[r²SCAN] La2Au3GaAl4 in C222, Ba substituting for La, 1 in 6: cell length a = 6.293 angstrom, b lattice parameter = 6.301 angstrom, cell length c = 10.57 angstrom, mean dopant–neighbour distance over the 16 closest atoms = 3.461 angstrom, change in cell volume per atom = 1.482 %
[optB88-vdW] orthorhombic cesium tetrachloromercurate (Cs2HgCl4) in Pnma: cell length a = 9.926 angstrom, b lattice parameter = 7.476 angstrom, cell length c = 13.172 angstrom [measured: a = 9.82, b = 7.607, c = 13.422 Å (orthorhombic, 300 K, powder XRD, on the paper's own axes)]
[PBEsol] tetragonal LuSbSe in I4/mmm: cell length a = 4.051 angstrom, cell length c = 17.32 angstrom, crystallographic density D_x = 8.780 g/cc, average nearest-neighbour interatomic distance = 2.833 angstrom
[r²SCAN] cubic Sc3FeO in Pm-3m, (111) biaxial strain, ε = -1.5%: cell length a = 4.322 angstrom, crystallographic density D_x = 4.253 g/cc, average nearest-neighbour interatomic distance = 2.335 angstrom, d_min(O–first shell) = 2.161 angstrom, longest O–neighbour distance in the first coordination sphere = 2.161 angstrom, strain component in the direction normal to (111) = 0.944 %
[r²SCAN] tetragonal NiPtAl2 in P4/mmm, ε_[001] = -0.8%, uniaxial: cell length a = 4.071 angstrom, cell length c = 3.181 angstrom, crystallographic density D_x = 9.693 g/cc, average nearest-neighbour interatomic distance = 2.583 angstrom, d_min(Pt–first shell) = 2.583 angstrom, longest Pt–neighbour distance in the first coordination sphere = 3.181 angstrom